When farringtonite-type Co₂MgO₈P₂ (at 600 K) is calculated with r²SCAN+U, the a-axis lattice thermal conductivity is 2.9 W/mK, the lattice thermal conductivity along the b axis is 1.9 W/mK and the κ_ph ∥ c is 2.8 W/mK.
In the lab, unstrained InSb (F-43m) shows a volume of 33.98 Å³/atom (diffraction). We ran DFT-r2SCAN on indium antimonide (space group Cmcm, orthorhombic) (+2% biaxial strain in the (100) plane) and found that its volume per atom is 29.7 Å³ per atom.
When CB electrons in ordered CdTe₀.₂₅Se₀.₇₅ (space group P4̄3m, cubic) is calculated with r²SCAN+SOC, the thermopower at room temperature for a doping level of 1e+18 cm⁻³ is -197 μV/K and the thermopower at room temperature for a doping level of 1e+19 cm⁻³ is -65 μV/K.
We ran DFT-HSE06 on interstitial O at the CoSi₂(001)/Si₀.₅Ge₀.₅(001) interface (1.62×10¹⁴ per cm²) (remark: the contact is strongly strained; an idealized interface; the same calculation in r2SCAN failed its lab check) and found that its E_rel of an interstitial in the Si₀.₅Ge₀.₅ interior vs. the main interface site is 0.11 eV, its energy difference, interfacial interstitial minus principal interface site is 0.00 eV and its E_rel of an interstitial in the CoSi₂ interior vs. the main interface site is 1.15 eV.
When Ag₈Cu₄Sr (space group I4/mmm, tetragonal) is calculated with DFT-r2SCAN, the hyperbolic window width is 0.00 eV and the mean imaginary part of the interband dielectric function from 800 to 2500 nm is 39.
When HfSnO4 (space group P2/c) (carriers: electrons) is calculated with HSE06 with spin-orbit coupling where it matters, at 300 K, the conduction-band DOS effective mass from HSE06 is 0.49 m_0.
We ran r²SCAN+rVV10 on AcBa₃Sb₃ (space group Cc, monoclinic) and found that its Ba 5p electron count per atom (filled states) is 6.0, its occupied Ba 5p band centre relative to the VBM is -13.52 eV, its Ac 6d electron count per atom (filled states) is 2.0, its Ac 5f electron count per atom (filled states) is 0.4, its occupied Ac 5f band centre relative to the VBM is -1.93 eV and its Sb 5s electron count per atom (filled states) is 1.7.
We ran r²SCAN+rVV10 on Se₃Sn₂Sr (space group Immm, orthorhombic) and found that its volume per atom is 28.3 Å³ per atom.
We ran PBEsol+DMFT on AlCoFe (space group P3m1, trigonal) and found that its largest paramagnetic-state d-shell local moment at long times is 2.350 Bohr magnetons and its largest instantaneous d-electron local moment is 2.624 Bohr magnetons.
When WMoGeSi3 (space group P4/mmm) is calculated with DFT-PBEsol, the minimum optical phonon frequency ω_min at the Γ point (imaginary modes negative) is 87.92 cm⁻¹, the ρ_ph(300 K) in the ab plane is 17.91 μΩ-cm, the ρ_ph(300 K) along c is 11.99 μΩ-cm, the electron-phonon mass enhancement parameter λ is 0.101 and the electronic mean free path ℓ at room temperature is 33.10 nm.
When Al₂BiGaSe₆ (space group C2/c, monoclinic) is calculated with r²SCAN+rVV10 shifted to the HSE06 gap, the refractive index at 589 nm nearly normal to the bc plane is 2.75, the n (E ∥ b, λ = 589 nm) is 2.85 and the principal index of refraction at λ = 589 nm with vibration direction 7° from c is 2.99.
When GaNi₆Y₂ (space group C2/m, monoclinic) is calculated with DFT-r2SCAN, the hyperbolic window width is 0.00 eV and the mean imaginary part of the interband dielectric function from 800 to 2500 nm is 51.
We ran DFT-r2SCAN on a randomly mixed alloy of YMgZn₀.₂₃₈Al₀.₇₆₂ (space group P6̄2m, hexagonal) and found that its E_mix is 1.1 meV atom⁻¹, its regular-solution interaction parameter is 0.019 eV per shared site, its D_calc is 3.53 g/cm^3 and its deviation from Vegard's law, (V − V_Vegard)/V_Vegard is -0.2 %.
When Ag₂NdSi₂ (space group I4/mmm, tetragonal) is calculated with DFT-r2SCAN, the a-axis plasma energy is 4.5 eV and the c-axis plasma frequency is 4.1 eV.
We ran DFT-r2SCAN on Hg2PuO5 (space group C2/c) and found that its mean Bader effective charge Q_B of Hg is 1.06 e, its mean Bader effective charge Q_B of Pu is 2.68 e and its mean Bader effective charge Q_B of O is -0.96 e.
When As₂HfMnO₈ (space group I4̄m2, tetragonal) (at 300 K) is calculated with r²SCAN+U, the frequency below which phonons contribute 50% of κ_L is 73 cm⁻¹ and the frequency below which phonons contribute 90% of κ_L is 178 cm⁻¹.
We ran B3LYP on O₄Sc₂Sn (space group Pnma, orthorhombic) and found that its net spin moment is 0.00 μB per atom.
When Ca₂SnSrTe₄ (space group I4/mmm, tetragonal) is calculated with an optimally tuned hybrid with spin-orbit coupling, the computed bandgap is 1.13 eV.
When BaGeSe₄Zn (space group Ama2, orthorhombic) (at 300 K) is calculated with r²SCAN+rVV10, the lattice thermal conductivity along the a axis within a single 100 nm grain is 0.87 W/mK, the b-axis κ_ph within one 100 nm crystallite is 1.2 W/mK and the κ_L ∥ c (within one 100 nm grain) is 1.9 W/mK.
Experiment gives C17H22B10 (P-1) a volume of 9.63 Å³/atom (293 K, diffraction). When C₁₇H₂₂B₁₀ (space group P1̄, triclinic) is calculated with HSE06+D3, the volume per atom is 9.2 Å³ per atom.
When hole-type charge carriers in S₂TlTm (space group R3̄m, rhombohedral) is calculated with DFT-HSE06, the thermopower at 600 K for a doping level of 1e+18 cm⁻³ is 463 μV/K, the thermopower at 600 K for a doping level of 1e+19 cm⁻³ is 269 μV/K and the thermopower at 600 K for a doping level of 1e+20 cm⁻³ is 106 μV/K.
We ran DFT-r2SCAN on AsSTi (space group Immm, orthorhombic) and found that its 11 component of the elastic stiffness tensor in Voigt notation is 186 GPa, its 12 component of the elastic stiffness tensor in Voigt notation is 36.0 GPa, its 13 component of the elastic stiffness tensor in Voigt notation is 76.6 GPa, its 22 component of the elastic stiffness tensor in Voigt notation is 302 GPa, its 23 component of the elastic stiffness tensor in Voigt notation is 44.8 GPa and its 33 component of the elastic stiffness tensor in Voigt notation is 189 GPa.
When wurtzite cadmium selenide (-0.75% uniaxial strain along [11-20]) is calculated with DFT-r2SCAN, the strain energy is 0.246 meV atom⁻¹ and the uniaxial stress (tension positive) is -0.319 GPa.
When ScFe4Si2 (space group Pnnm) is calculated with DFT-r2SCAN, the D_calc is 5.84 g/cm^3, the decomposition energy ΔE_d (compound minus competing phases) is 21 meV atom⁻¹, the atomisation energy per atom is 4.96 eV per atom and the Fermi-level density of states is 0.49 per eV per atom.